Computed values

formula, symmetry, system, theory, remark, net moment [μB per atom], expt.
HfFeCoSn, F4̄3m, -, r²SCAN, -, 0.00, -
CaBe2P2, P-3m1, -, r²SCAN, -, 0.00, -
cubic double perovskite Sr₂CrTaO₆, -, spins alternating (111) planes, GGA-PBEsol, -, 0.00, -
MnS₅F, P1, -, HSE, -, 0.52, -
MnRu₃Ir₂, P2/m, -, AM05, -, 0.21, -
Ti₇Zn, I4/mmm, -, r²SCAN, -, 0.00, -
BaCo2Cu, Cm, -, HISS, -, 1.01, -
EuVO4, I41/a, -, r²SCAN, -, 1.00, -
Ag₃AsO₄, P4̄3n, -, r²SCAN, -, 0.00, -
Fe2(SeO3)2(SeO4), P-1, -, r²SCAN+U, -, 0.00, -
CuPdO₂, I4₁/amd, -, r²SCAN+U, -, 0.00, -
RuAgF₆, P3̄1c, at 20 GPa, r²SCAN, -, 0.38, -
Ti₃Au₂In₃, P6̄2m, -, r²SCAN, -, 0.09, -
BaGe₇N₁₀, Pc, -, GGA-PBEsol, -, 0.00, -
SmTiCo₁₁, Imm2, -, r²SCAN, 4f moments left out, 1.33, -
IrMn₃Ag₂, Pm, -2% biaxial strain in the (001) plane, r²SCAN, -, 0.65, -
Ba2V2O7, P-1, -, r²SCAN, -, 0.00, -
Rb₂MoI₄Br₂, I4/mmm, -, AM05, -, 0.22, -
Sc3MgAs4, Pm-3m, -, r²SCAN, -, 0.00, -
Sr₂CoTeSe₅, P1, -, r²SCAN, the magnetic order is undecided, 0.09, -
CaH₂, Fm3̄m, -, r²SCAN, -, 0.00, -
NaYb₂F₇, Cmm2, -, r²SCAN, -, 0.00, -
CrNi15Ge4, P4/mmm, -, r²SCAN, -, 0.08, -
BaSr5Fe2Ga2O12, Amm2, -, r²SCAN+U, -, 0.00, -
Am(NO₃)(SO₄)·3H₂O, P2₁/m, -, r²SCAN+rVV10, -, 0.32, -
CdI2-type VCl2, P-3m1, -, HSE06+D3, in its own antiferromagnetic order, 0.00, -
Mn2B2Al MAB phase, Cmmm, -, GGA-PBEsol, -, 0.14, -
TlTiSn2Cl8, P-1, -, r²SCAN+U+rVV10, -, 0.08, -
InMnVCl₆, P312, -, optB86b-vdW, -, 0.78, -
MgNi₂Al, Fm3̄m, -, GGA-PBEsol, -, 0.00, -
post-perovskite CaIrO₃, -, -, r²SCAN+D3, in its own antiferromagnetic order, 0.00, "saturation moment per atom = 0.008 μB (polycrystal, 5 K, SQUID magnetometry)"
ordered Cs₀.₅Li₀.₅F, C2/c, -, r²SCAN+rVV10, -, 0.00, -